First-principles data

γ-TiAl [P4/mmm], +4.5% shear strain between [110] and [001] / PBEsol+DMFT / linear specific heat coefficient γ: 5.796 mJ/(mol K²)
monoclinic Mo3FeAl2C2 (molybdenum iron aluminum carbide) [Cm, monoclinic] / PBEsol+DMFT / linear specific heat coefficient γ: 11.920 mJ/(mol K²)
hexagonal intermetallic TaNiGa [P-62m, hexagonal] / PBEsol+DMFT / linear specific heat coefficient γ: 3.954 mJ/(mol K²)
hexagonal ruthenium trioxide (RuO3) [P6322, hexagonal] / PBEsol+DMFT / linear specific heat coefficient γ: 3.500 mJ/(mol K²)
orthorhombic TiV2MoN2 (titanium vanadium molybdenum nitride) [Imm2, orthorhombic] / PBEsol+DMFT / linear specific heat coefficient γ: 11.700 mJ/(mol K²)
trigonal VSnS2Te2 [P3m1, trigonal] / PBEsol+DMFT / linear specific heat coefficient γ: 21.024 mJ/(mol K²)
tetragonal intermetallic Sc4TiIn5 [P4/mmm, tetragonal], (110) slab, 6.6 Å film / PBEsol+DMFT / linear specific heat coefficient γ: 38.98 mJ/(mol K²)
cubic intermetallic TiAuZn2 [Fm-3m, cubic] / PBEsol+DMFT / linear specific heat coefficient γ: 11.764 mJ/(mol K²)
Ti3Co3RuAl [C2221], +6.75% shear strain between [100] and [010] / PBEsol+DMFT / linear specific heat coefficient γ: 26.792 mJ/(mol K²)
tetragonal intermetallic Zn3NbAu4 [P4/mmm, tetragonal] / PBEsol+DMFT / linear specific heat coefficient γ: 8.032 mJ/(mol K²)
Ir3RuO8 [Immm], +3% uniaxial strain along [100] / PBEsol+DMFT / linear specific heat coefficient γ: 18.72 mJ/(mol K²)
Nb2GeAs3 [P-4m2] / PBEsol+DMFT / linear specific heat coefficient γ: 3.954 mJ/(mol K²)
AlB2-type CrB2 [P6/mmm] / PBEsol+DMFT / linear specific heat coefficient γ: 12.837 mJ/(mol K²); vs lab value: Sommerfeld coefficient = 12.99 mJ/(mol K²) (at a low temperature, from the heat capacity, on a single crystal)
trigonal TiCo2As2 (titanium cobalt arsenide) [P-3m1, trigonal] / PBEsol+DMFT / linear specific heat coefficient γ: 15.410 mJ/(mol K²)
tetragonal intermetallic NbPt3Al2 [P4/mmm, tetragonal], (101) slab, 5.5 Å film / PBEsol+DMFT / linear specific heat coefficient γ: 6.024 mJ/(mol K²)
NbCo2 [Immm] / PBEsol+DMFT / linear specific heat coefficient γ: 22.686 mJ/(mol K²); vs lab value: NbCo2 (MgCu2 type, Fd-3m): Sommerfeld coefficient = 18.9 mJ/(mol K²)
Sc2CoAg [P4/mmm] / PBEsol+DMFT / linear specific heat coefficient γ: 12.128 mJ/(mol K²)
tetragonal intermetallic YTi2Co3 [P4/mmm, tetragonal], on the lattice of YHf2Co3 / PBEsol+DMFT / linear specific heat coefficient γ: 32.808 mJ/(mol K²)
intermetallic Ta2W3, film, in (001) orientation,, about 8 Å thick ({100} on the underlying cubic axes), with Mo for the outermost W / PBEsol+DMFT / linear specific heat coefficient γ: 17.450 mJ/(mol K²)
1T-palladium diselenide (PdSe2) / PBEsol+DMFT / linear specific heat coefficient γ: 3.120 mJ/(mol K²)
NbMoCN [R3m] / PBEsol+DMFT / linear specific heat coefficient γ: 3.964 mJ/(mol K²)
orthorhombic intermetallic Ti4Mn3Ru [Pmmm, orthorhombic], -1.6% biaxial strain in the (001) plane / PBEsol+DMFT / linear specific heat coefficient γ: 21.896 mJ/(mol K²)
tetragonal LaNiSiN [P4/nmm, tetragonal], (100) slab, 3.8 Å film / PBEsol+DMFT / linear specific heat coefficient γ: 3.124 mJ/(mol K²)
monoclinic TiMoS4 (titanium molybdenum sulfide) [Pm, monoclinic] / PBEsol+DMFT / linear specific heat coefficient γ: 10.476 mJ/(mol K²)